{"formula": "Zr4Ru2NiGa", "sg": "R-3m, #166", "case": "under uniaxial strain of +0.8% in the [0001] direction", "xc": "r2SCAN", "a-axis lattice constant [Å]": 4.616, "c [Å]": 22.86, "calculated density [g/cm³]": 8.213, "average nearest-neighbor distance [Å]": 2.790, "d_min(Ga–first shell) [Å]": 2.864, "longest Ga bond length in the first coordination shell [Å]": 3.266}
{"formula": "Mg2Ru2P", "sg": "P4/mbm, #127", "xc": "r2SCAN", "a-axis lattice constant [Å]": 6.004, "c [Å]": 4.340, "calculated density [g/cm³]": 5.981, "average nearest-neighbor distance [Å]": 2.438}
{"formula": "μ-Mo6Co7", "case": "under uniaxial strain of +2.4% in the [0001] direction", "xc": "r2SCAN", "a-axis lattice constant [Å]": 4.725, "c [Å]": 26.17, "calculated density [g/cm³]": 9.731, "average nearest-neighbor distance [Å]": 2.480, "d_min(Co–first shell) [Å]": 2.337, "longest Co bond length in the first coordination shell [Å]": 2.838, "expt.": "unstrained Mo6Co7 (μ hR13, R-3m): a = 4.77 Å"}
{"formula": "sodium hexatitanate (Na2Ti6O13)", "sg": "C2/m, #12", "xc": "HSEsol", "a-axis lattice constant [Å]": 14.991, "unit-cell parameter b [Å]": 3.700, "c [Å]": 9.097, "lattice angle β [deg]": 98.98}
{"formula": "yellow-phase cesium tin iodide", "sg": "Pnma, #62", "xc": "HSE06", "a-axis lattice constant [Å]": 10.637, "unit-cell parameter b [Å]": 4.781, "c [Å]": 18.055, "expt.": "a = 10.35, b = 4.763, c = 17.684 Å (300 K, diffraction, on the paper's own axes)"}
{"formula": "Ga4BP5", "sg": "R3m, #160", "case": "P = 3 GPa", "xc": "HSE06", "a-axis lattice constant [Å]": 3.701, "c [Å]": 45.72, "calculated density [g/cm³]": 4.083, "average nearest-neighbor distance [Å]": 2.220, "d_min(Ga–first shell) [Å]": 2.298, "longest Ga bond length in the first coordination shell [Å]": 2.337}
{"formula": "ZrIr2Au", "sg": "P4/mmm, #123", "case": "under uniaxial strain of +1% in the [001] direction", "xc": "r2SCAN", "a-axis lattice constant [Å]": 4.080, "c [Å]": 3.907, "calculated density [g/cm³]": 17.17, "average nearest-neighbor distance [Å]": 2.825, "d_min(Ir–first shell) [Å]": 2.825, "longest Ir bond length in the first coordination shell [Å]": 2.885}
{"formula": "TaV2W2Si10", "sg": "I4/mmm, #139", "xc": "r2SCAN", "a-axis lattice constant [Å]": 3.188, "c [Å]": 39.30, "calculated density [g/cm³]": 7.747, "average nearest-neighbor distance [Å]": 2.552}
{"formula": "NaAgF4", "sg": "I4/mcm, #140", "xc": "r2SCAN", "a-axis lattice constant [Å]": 5.497, "c [Å]": 10.46, "calculated density [g/cm³]": 4.348, "average nearest-neighbor distance [Å]": 2.005, "average distance from Ag to its 4 nearest neighbors [Å]": 1.927, "expt.": "a = 5.54, c = 10.56 Å (KBrF4 type, X-ray powder diffraction), density = 4.23 g/cm³ (KBrF4 type, powder, X-ray density)"}
{"formula": "InGa3P3Sb", "sg": "P3m1, #156", "case": "P = 1 GPa", "xc": "r2SCAN", "a-axis lattice constant [Å]": 4.026, "c [Å]": 13.31, "calculated density [g/cm³]": 4.786, "average nearest-neighbor distance [Å]": 2.418, "d_min(In–first shell) [Å]": 2.505, "longest In bond length in the first coordination shell [Å]": 2.550}
{"formula": "AuCd-type MoPt", "xc": "r2SCAN", "a-axis lattice constant [Å]": 4.476, "unit-cell parameter b [Å]": 2.729, "c [Å]": 4.952, "expt.": "a = 4.475, b = 2.729, c = 4.914 Å (on the paper's own axes)"}
{"formula": "Y2In", "sg": "P63/mmc, #194", "xc": "r2SCAN", "a-axis lattice constant [Å]": 5.392, "c [Å]": 6.776, "calculated density [g/cm³]": 5.697, "average nearest-neighbor distance [Å]": 3.205, "d_min(Y–first shell) [Å]": 3.113, "longest Y bond length in the first coordination shell [Å]": 3.544, "expt.": "a = 5.37, c = 6.79 Å (diffraction)"}